Simulation summary

PBEsol run on Fe9Ge in C2/m, at 5 GPa finished: lowest zone-center optical phonon frequency (negative if imaginary) = 145.7 cm⁻¹
HSE06 run on GaAlGe2Si4Te2 in R-3m finished: minimum direct CB1–CB2 splitting near the CBM (HSE06, up to 5 eV) = 0.07 eV
HSE12s+SOC run on LaGaOSeS in P21/m finished: V/N = 19.3 Å^3/atom
B3LYP run on KEuSiS4 in P21, #4 finished: calculated band-gap energy = 1.26 eV; vs experiment: band gap = 1.72 eV
PBEsol run on La2CoIr3B4C2 in C222, #21 finished: formation energy = -0.53 eV per atom
r2SCAN run on BaSb2O6 in P-31m, #162 finished: effective mass of conduction electrons within the a–b plane = 0.40 mₑ, effective electron mass in the c direction = 0.61 mₑ
r2SCAN run on Mg8RhZn2 in C2/m, #12 finished: bulk elastic modulus = 51 GPa
r2SCAN run on BaRh2Ge4S6 in Pbca finished: C11 = 179 GPa, C12 = 29.5 GPa, C13 = 32.7 GPa, C22 = 189 GPa, C23 = 30.7 GPa, C33 = 164 GPa
r2SCAN run on ordered Cd0.5Zn0.5O in I-42d, #122 finished: CBM effective mass = 0.11 mₑ
MS-PBEl run on BaZrO3 in R-3c, #167 finished: V/N = 15.1 Å^3/atom; vs experiment: BaZrO3 (Pm-3m): volume = 14.73 Å³/atom (diffraction)
HSE06 + spin-orbit coupling run on Bi2WO6 in Aea2, #41, hole carriers finished: thermopower S with 1e+19 carriers/cm³ at 300 K = 536 uV/K, thermopower S with 1e+20 carriers/cm³ at 300 K = 339 uV/K, thermopower S with 1e+21 carriers/cm³ at 300 K = 151 uV/K
r2SCAN run on YIrGa4 in Pmma, #51 finished: average interband dielectric loss factor ε″ over the 800–2500 nm band = 24
r2SCAN run on Tl2Hg(SeO3)2 in R-3m, #166 finished: mh (∥ ab) = 3.6 mₑ, effective hole mass along the crystallographic c axis = 0.93 mₑ
r2SCAN run on Sr2ZnGa5 in Cmcm, #63 finished: reflectivity for light of wavelength 450 nm = 58 %, reflectivity for light of wavelength 550 nm = 57 %, reflectivity for light of wavelength 633 nm = 55 %, reflectivity for light of wavelength 650 nm = 55 %
r2SCAN run on Fe6PdPt5 in Immm, #71 finished: ρλ along the worst axis = 11.5 ×10⁻¹⁶ Ω m², current spin polarisation P = 45 %
r2SCAN+rVV10 run on Y6Sb3AsSe2 in C2/m, #12 finished: mean net atomic charge of Y from Bader analysis = 1.74 e, mean net atomic charge of Sb from Bader analysis = -1.80 e, mean net atomic charge of As from Bader analysis = -1.96 e, mean net atomic charge of Se from Bader analysis = -1.55 e
N12 run on Li3H3As2 in Pm, #6 (remark: without LO-TO splitting) finished: highest phonon wavenumber at q = 0 (without LO–TO splitting) = 2129 cm⁻¹
r2SCAN run on Hf5CuSb3 in P63/mcm, #193 (remark: without LO-TO splitting) finished: highest phonon wavenumber at q = 0 (without LO–TO splitting) = 214 cm⁻¹
AM05 run on Na2LiRhH6 in P-3m1, #164, +1.6% biaxial strain parallel to (0001) (remark: without LO-TO splitting) finished: highest phonon wavenumber at q = 0 (without LO–TO splitting) = 1895 cm⁻¹
r2SCAN run on BiSbTeO6 in P-31c finished: Sb–O nearest-neighbor distance = 2.00 Å, Te–O nearest-neighbor distance = 2.18 Å, Bi–O nearest-neighbor distance = 2.41 Å
r2SCAN+rVV10 run on Tl2AgSn3S8 in R3m, #160 finished: ρλ along the worst axis = 179 ×10⁻¹⁶ Ω m², current spin polarisation P = -100 %
r2SCAN+rVV10 run on Rb2AgNp3S8 in P1, #1 finished: Rb 4p orbital occupancy per atom = 6.0, mean energy of the filled rubidium 4p states measured from the valence band edge = -10.71 eV, Ag 4d orbital occupancy per atom = 9.8, mean energy of the filled silver 4d states measured from the valence band edge = -3.24 eV, Np 6d orbital occupancy per atom = 2.3, Np 5f orbital occupancy per atom = 3.9
r2SCAN run on Pt12ZnGa3 in P4/mmm finished: real part ε1 of the complex permittivity for 633 nm light = 12, imaginary part of the dielectric function at 633 nm = 37
r2SCAN run on Ca2MnS3 in Pnma, #62 finished: mean atomic spin moment of manganese including its induced spin density = 4.88 μB